DFT results

formula; space group; system; experiment; functional; remark; result
monolayer SnSe on an IrTe2 electrode; -; -; -; r²SCAN+rVV10; -; "rigid work of separation 0.412 J m-2; monolayer–substrate separation 3.21 Å; work function Φ of the contact 5.12 eV; E_vac(with sheet) − E_vac(without sheet) -0.481 eV"
Al2Ga3P3S3; Pmm2, no. 25; N on the S site, 2h site at (0.5, 0.34, 0.73); -; r²SCAN with HSE06 band edges; further charges may be stable; "(-/0) defect level above the top of the valence band 0.79 eV; (-/0) defect level below the bottom of the conduction band 1.88 eV"
zinc-blende indium antimonide; F-43m, no. 216; -; volume 33.98 Å³/atom (diffraction); SCAN; -; average volume per atom 34.8 Å³ per atom
Ni5Al; Cmmm; -; -; r²SCAN+SOC; -; spin magnetization 0.40 T
Cr3Mg2S8V; R-3m, no. 166; -; -; DFT-HSE06; -; computed energy band gap 2.04 eV
ordered CdSe0.5S0.5; I-42d, no. 122; -; -; r²SCAN+rVV10; -; E_form -0.75 eV per atom
hexagonal niobium diboride; -; -; -; DFT-r2SCAN; -; lowest ω_opt(Γ) (< 0 if imaginary) 425.2 cm-1
tin monophosphide; P4/mmm, no. 123; -; -; DFT-r2SCAN; -; "Sn-5s N(E_F) per eV per Sn atom 0.065; Sn-5p N(E_F) per eV per Sn atom 0.15; P-3p N(E_F) per eV per P atom 0.24"